Simulation summary

When PbTe (Fm-3m) is measured, the linear thermal expansion coefficient is 19.8 10⁻⁶/K (298 K), the Grüneisen parameter is 2 (approximate value), the heat capacity is 50.7 J/(mol K) (NaCl type, 300 K) and the standard entropy is 110 J/(mol K) (298 K). With DFT (PBEsol), we obtain for B1 PbTe a mean coefficient of linear thermal expansion at T = 300 K of 18.35 ppm/°C, a macroscopic Grüneisen parameter at 300 K of 2.017, a heat capacity at constant pressure (300 K) of 51.00 J/(mol K) and an absolute entropy at 298.15 K of 108.40 J/(mol K).
With PET-OMAD-S (machine-learned potential), we obtain for ZnMg₃Se₄ (Cm) a mean coefficient of linear thermal expansion at T = 300 K of 5.146 ppm/°C, a macroscopic Grüneisen parameter at 300 K of 0.495, a heat capacity at constant pressure (300 K) of 186.08 J/(mol K) and an absolute entropy at 298.15 K of 281.76 J/(mol K).
With DFT (PBEsol), we obtain for antifluorite K₂Se a mean coefficient of linear thermal expansion at T = 300 K of 26.31 ppm/°C, a macroscopic Grüneisen parameter at 300 K of 1.284, a heat capacity at constant pressure (300 K) of 75.39 J/(mol K) and an absolute entropy at 298.15 K of 132.09 J/(mol K).
Experiment gives Mo (Im-3m) a linear thermal expansion coefficient of 4.9 10⁻⁶/K (fiber), a Grüneisen parameter of 1.63 (bcc), a heat capacity of 24.5 J/(mol K) (A2, 273 to 373 K) and a standard entropy of 28.7 J/(mol K) (298.15 K, evaluated compilation). With DFT (PBE), we obtain for body-centered cubic Mo a mean coefficient of linear thermal expansion at T = 300 K of 5.464 ppm/°C, a macroscopic Grüneisen parameter at 300 K of 1.704, a heat capacity at constant pressure (300 K) of 23.92 J/(mol K) and an absolute entropy at 298.15 K of 29.54 J/(mol K).
Calculations on Nb₃HfB₈ (P6/mmm) with PET-OMAD-S (machine-learned potential) yield a mean coefficient of linear thermal expansion at T = 300 K of 5.668 ppm/°C, a macroscopic Grüneisen parameter at 300 K of 1.446, a heat capacity at constant pressure (300 K) of 200.0 J/(mol K) and an absolute entropy at 298.15 K of 165.4 J/(mol K).
Calculations on xenotime-type LuAsO₄ with DFT (PBEsol) yield a mean coefficient of linear thermal expansion at T = 300 K of 3.831 ppm/°C, a macroscopic Grüneisen parameter at 300 K of 0.671, a heat capacity at constant pressure (300 K) of 111.90 J/(mol K) and an absolute entropy at 298.15 K of 120.66 J/(mol K).
Calculations on ScMg (R3̄m) with PET-OMAD-S (machine-learned potential) yield a mean coefficient of linear thermal expansion at T = 300 K of 16.12 ppm/°C, a macroscopic Grüneisen parameter at 300 K of 1.323, a heat capacity at constant pressure (300 K) of 47.70 J/(mol K) and an absolute entropy at 298.15 K of 64.76 J/(mol K).
With PET-OMAD-S (machine-learned potential), we obtain for HfAl3 (Fmmm) a mean coefficient of linear thermal expansion at T = 300 K of 11.38 ppm/°C, a macroscopic Grüneisen parameter at 300 K of 1.601, a heat capacity at constant pressure (300 K) of 91.80 J/(mol K) and an absolute entropy at 298.15 K of 108.00 J/(mol K).